| Formula | Symmetry | Method | Result | experiment |
|---|---|---|---|---|
| CaGa$_{2}$P$_{2}$ | P6$_{3}$/mmc | DFT-r2SCAN | rigidity modulus 53.7 GPa; Young's modulus 129 GPa; Poisson's coefficient ν 0.20; crystallographic density D$_{x}$ 3.83 g/cm³; hydrostatic bulk modulus 71.4 GPa; universal anisotropic index 0.02 | density 3.853 g/cm³ (hexagonal, single crystal, 200 K, X-ray density) |
| Zr$_{2}$Nb$_{2}$Rh | I4/mmm | DFT-r2SCAN | rigidity modulus 48 GPa; Young's modulus 131 GPa | - |
| C$_{14}$H$_{12}$Cl$_{6}$Si$_{2}$ | P$\bar{1}$ | r2SCAN+rVV10 | rigidity modulus 4.7 GPa; Young's modulus 12.2 GPa; Poisson's coefficient ν 0.30; crystallographic density D$_{x}$ 1.69 g/cm³; hydrostatic bulk modulus 10.0 GPa; universal anisotropic index 3.1 | - |
| SrB$_{2}$S$_{4}$ | R$\bar{3}$ | DFT-r2SCAN | rigidity modulus 11 GPa; Young's modulus 29 GPa | - |
| Tl$_{3}$CaCdTa$_{3}$O$_{14}$ | C2/c | DFT-PBEsol | rigidity modulus 59 GPa; Young's modulus 156 GPa | - |
| Sr$_{2}$YAlS$_{5}$ | Cmc2$_{1}$ | DFT-r2SCAN | rigidity modulus 26.9 GPa; Young's modulus 68.2 GPa; Poisson's coefficient ν 0.27; crystallographic density D$_{x}$ 3.47 g/cm³; hydrostatic bulk modulus 47.8 GPa; universal anisotropic index 1.0 | - |
| BaRhCu$_{2}$ | R3m | DFT-r2SCAN | rigidity modulus 24.0 GPa; Young's modulus 64.5 GPa; Poisson's coefficient ν 0.34; crystallographic density D$_{x}$ 7.00 g/cm³; hydrostatic bulk modulus 66.1 GPa; universal anisotropic index 6.2 | - |
| TaMoN$_{2}$ | Pmmn | DFT-r2SCAN | rigidity modulus 173 GPa; Young's modulus 446 GPa | - |
| MgIrB | P6222 | DFT-r2SCAN | rigidity modulus 79.8 GPa; Young's modulus 210 GPa; Poisson's coefficient ν 0.32; crystallographic density D$_{x}$ 9.97 g/cm³; hydrostatic bulk modulus 192 GPa; universal anisotropic index 0.68 | - |
| Sc4CoRh2 | R-3m | DFT-r2SCAN | rigidity modulus 38.6 GPa; Young's modulus 103 GPa; Poisson's coefficient ν 0.33; crystallographic density D$_{x}$ 5.77 g/cm³; hydrostatic bulk modulus 102 GPa; universal anisotropic index 1.0 | - |
| Y$_{2}$NiGaSn$_{5}$ | Amm2 | DFT-PBEsol | rigidity modulus 41 GPa; Young's modulus 105 GPa | - |
| C$_{4}$H$_{7}$K$_{3}$O$_{12}$P$_{2}$ | P$\bar{1}$ | r2SCAN+rVV10 | rigidity modulus 7.9 GPa; Young's modulus 21.0 GPa; Poisson's coefficient ν 0.33; crystallographic density D$_{x}$ 2.12 g/cm³; hydrostatic bulk modulus 18.3 GPa; universal anisotropic index 5.6 | - |
| SmCuTeS | Pbca | DFT-r2SCAN | rigidity modulus 33.7 GPa; Young's modulus 87.3 GPa; Poisson's coefficient ν 0.30; crystallographic density D$_{x}$ 6.82 g/cm³; hydrostatic bulk modulus 70.5 GPa; universal anisotropic index 0.32 | - |
| V6FeNi | Pm-3 | DFT-r2SCAN | rigidity modulus 108 GPa; Young's modulus 274 GPa; Poisson's coefficient ν 0.27; crystallographic density D$_{x}$ 7.01 g/cm³; hydrostatic bulk modulus 199 GPa; universal anisotropic index 0.34 | - |
| TcBO4 | I41/amd | DFT-r2SCAN | rigidity modulus 105 GPa; Young's modulus 276 GPa | - |
| Mo$_{2}$RhPd | P4/mmm | DFT-r2SCAN | rigidity modulus 131 GPa; Young's modulus 337 GPa; Poisson's coefficient ν 0.29; crystallographic density D$_{x}$ 11.3 g/cm³; hydrostatic bulk modulus 267 GPa; universal anisotropic index 1.2 | - |
| LaNi$_{2}$Al | R$\bar{3}$m | DFT-r2SCAN | rigidity modulus 31.6 GPa; Young's modulus 84.7 GPa; Poisson's coefficient ν 0.34; crystallographic density D$_{x}$ 6.38 g/cm³; hydrostatic bulk modulus 86.9 GPa; universal anisotropic index 1.7 | - |
| YZn$_{4}$ | I4/mmm | DFT-r2SCAN | rigidity modulus 33.5 GPa; Young's modulus 88.9 GPa; Poisson's coefficient ν 0.33; crystallographic density D$_{x}$ 6.59 g/cm³; hydrostatic bulk modulus 85.6 GPa; universal anisotropic index 0.60 | - |
| MoCrIr$_{6}$ | P$\bar{6}$m2 | DFT-r2SCAN | rigidity modulus 186 GPa; Young's modulus 472 GPa; Poisson's coefficient ν 0.27; crystallographic density D$_{x}$ 19.2 g/cm³; hydrostatic bulk modulus 336 GPa; universal anisotropic index 0.20 | - |
| K$_{2}$CdPt$_{2}$O$_{6}$ | C2/m | DFT-r2SCAN | rigidity modulus 39.3 GPa; Young's modulus 102 GPa; Poisson's coefficient ν 0.30; crystallographic density D$_{x}$ 6.98 g/cm³; hydrostatic bulk modulus 81.4 GPa; universal anisotropic index 1.5 | - |
| ScNi3 | R-3m | DFT-r2SCAN | rigidity modulus 71.6 GPa; Young's modulus 188 GPa; Poisson's coefficient ν 0.31; crystallographic density D$_{x}$ 7.12 g/cm³; hydrostatic bulk modulus 167 GPa; universal anisotropic index 0.27 | - |
| Tl2O3 | Ia-3 | DFT-r2SCAN | rigidity modulus 33.9 GPa; Young's modulus 93.6 GPa; Poisson's coefficient ν 0.38; crystallographic density D$_{x}$ 10.2 g/cm³; hydrostatic bulk modulus 129 GPa; universal anisotropic index 0.07 | density 9.65 g/cm³ (288 to 298 K, brown form), bulk modulus 156 GPa (cubic bixbyite-type, 300 K, high-pressure angle-dispersive powder XRD) |
| LiTlS | P4/nmm | DFT-PBEsol | rigidity modulus 10 GPa; Young's modulus 27 GPa | - |
| SrPdPt$_{2}$O$_{6}$ | Cmmm | DFT-r2SCAN | rigidity modulus 62.7 GPa; Young's modulus 170 GPa; Poisson's coefficient ν 0.35; crystallographic density D$_{x}$ 9.18 g/cm³; hydrostatic bulk modulus 193 GPa; universal anisotropic index 1.1 | - |
| Sr$_{5}$Au$_{2}$Ga | I4/mcm | DFT-r2SCAN | rigidity modulus 12.5 GPa; Young's modulus 32.8 GPa; Poisson's coefficient ν 0.31; crystallographic density D$_{x}$ 5.50 g/cm³; hydrostatic bulk modulus 29.2 GPa; universal anisotropic index 0.18 | - |
| BaSrCu$_{4}$Si$_{2}$ | P$\bar{6}$m2 | DFT-r2SCAN | rigidity modulus 30.4 GPa; Young's modulus 79.2 GPa; Poisson's coefficient ν 0.30; crystallographic density D$_{x}$ 5.45 g/cm³; hydrostatic bulk modulus 64.7 GPa; universal anisotropic index 3.6 | - |
| MnFe$_{5}$Al$_{6}$ | Cmmm | DFT-r2SCAN | rigidity modulus 68.4 GPa; Young's modulus 175 GPa; Poisson's coefficient ν 0.28; crystallographic density D$_{x}$ 5.30 g/cm³; hydrostatic bulk modulus 133 GPa; universal anisotropic index 4.0 | - |
| Ca5Si3F | I4/mcm | DFT-r2SCAN | rigidity modulus 36.3 GPa; Young's modulus 87.4 GPa; Poisson's coefficient ν 0.20; crystallographic density D$_{x}$ 2.36 g/cm³; hydrostatic bulk modulus 49.2 GPa; universal anisotropic index 0.11 | - |
| LaAg8Al4 | I4/mmm | DFT-r2SCAN | rigidity modulus 30 GPa; Young's modulus 82 GPa | - |
| CdGe$_{2}$O$_{5}$ | P$\bar{1}$ | DFT-r2SCAN | rigidity modulus 64 GPa; Young's modulus 167 GPa | - |
| antiperovskite Ca$_{3}$GeN | - | DFT-r2SCAN | rigidity modulus 42.6 GPa; Young's modulus 103 GPa; Poisson's coefficient ν 0.22; crystallographic density D$_{x}$ 3.12 g/cm³; hydrostatic bulk modulus 60.5 GPa; universal anisotropic index 0.03 | - |
| Y$_{3}$Ru$_{2}$In | P4/mmm | DFT-r2SCAN | rigidity modulus 40.7 GPa; Young's modulus 106 GPa; Poisson's coefficient ν 0.30; crystallographic density D$_{x}$ 7.37 g/cm³; hydrostatic bulk modulus 89.7 GPa; universal anisotropic index 0.33 | - |